Simulation summary

When LiPF6 (Fm-3m) is calculated with HSE06+BSE, the E_b (lowest direct exciton) is 3.717 eV, the optical gap (lowest bright exciton) is 7.674 eV and the refractive index at 589 nm including excitonic effects is 1.385.

When La2Ti2SiO9 (C2/m) is calculated with r2SCAN, the ε_s is 31.9. In the lab, La2Ti2SiO9 (C2/m) shows a static permittivity of 28 (powder, microwave dielectric measurement at 5 GHz).